Within MACE-MPA-0 (machine-learned potential), Y<sub>5</sub>SnS<sub>4</sub> in No. 87 is found to have a Voigt–Reuss–Hill shear modulus of 45.97 GPa, a Hill Young's modulus E<sub>H</sub> of 115.1 GPa, an elastic stiffness c11 of 176.2 GPa, an elastic stiffness c12 of 40.62 GPa, an elastic stiffness c13 of 19.15 GPa and an elastic stiffness c33 of 185.5 GPa.
Within SevenNet-l3i5 (machine-learned potential), Au<sub>2</sub>Ag<sub>3</sub> in No. 166 is found to have a lowest optical phonon frequency at Γ (imaginary shown as negative) of 29.24 cm^-1.
Within HSE06 + SOC, p-type carriers in Ba<sub>2</sub>LaBiO<sub>6</sub> in No. 12 is found to have a thermopower at 900 K for a doping level of 1e+18 cm⁻³ of 814 uV/K, a thermopower at 900 K for a doping level of 1e+19 cm⁻³ of 616 uV/K, a thermopower at 900 K for a doping level of 1e+20 cm⁻³ of 418 uV/K and a thermopower at 900 K for a doping level of 1e+21 cm⁻³ of 224 uV/K.
CaLa<sub>4</sub>N<sub>4</sub> in No. 87 was studied in DFT-r2SCAN (remark: metallic, and in good metals electrons carry most of the heat), where its bulk-to-shear modulus ratio equals 1.66, its longitudinal sound velocity v<sub>L</sub> equals 4.99 km/s, its transverse elastic wave velocity v<sub>t</sub> equals 2.89 km/s, its average acoustic velocity equals 3.20 km/s, its Debye temperature equals 349 K and its glass limit of κ<sub>lat</sub> equals 0.80 W/m-K.
Sr<sub>2</sub>GaTaO<sub>6</sub> in No. 87 was studied in DFT-r2SCAN, where its average volume per atom equals 12 Å3/atom. As measured, it has a volume of 12.27 Å³/atom (298 K, diffraction).
YNiSiN in No. 129 was studied in DFT-PBEsol, where its lowest optical phonon frequency at Γ (imaginary shown as negative) equals 139.2 cm^-1, its phonon contribution to the basal-plane electrical resistivity at 300 K equals 24.23 μΩ cm, its phonon-limited resistivity along the c axis at 300 K equals 26.17 μΩ cm, its electron-phonon mass enhancement parameter λ equals 0.301 and its mean free path of electrons at 300 K equals 7.623 nm.
Within DFT-HSE06, Cs<sub>2</sub>KIrCl<sub>6</sub> in No. 225 is found to have a calculated E<sub>gap</sub> of 3.5 eV.
The (010) surface of Mn2Fe3Pd in C2/m (3.5 Å film) was studied in DFT-r2SCAN (remark: doubtful: it includes the strain energy of another functional's geometry), where its surface formation energy equals 1.3 J/m2.
Within r2SCAN+rVV10 with HSE06 band edges, P3<sub>1</sub>21 GaPO<sub>4</sub>(0001) with a F-43m CdTe(111)B overlayer is found to have a valence band offset ΔE<sub>v</sub> (positive if lower in GaPO<sub>4</sub>) of 3.85 eV and a conduction band offset ΔE<sub>c</sub> (positive if lower in GaPO<sub>4</sub>) of -1.58 eV.
Within DFT-r2SCAN, L12 Pd<sub>3</sub>Sn (+1.5% equibiaxial strain in (111)) is found to have a lowest optical phonon frequency at Γ (imaginary shown as negative) of 94.51 cm^-1.
Within r2SCAN+rVV10, C18H10F4I2OS in P-1 is found to have a C 2p electron count per atom (filled states) of 2.7, an occupied C 2p band centre relative to the VBM of -4.81 eV, a H 1s electron count per atom (filled states) of 0.7, an occupied H 1s band centre relative to the VBM of -5.60 eV, an O 2p electron count per atom (filled states) of 4.8 and an occupied O 2p band centre relative to the VBM of -2.83 eV.
Within r2SCAN+rVV10, LiTl3Pu2S6 in C2/m is found to have an absolute local spin moment on Pu including SOC of 3.80 μ_B.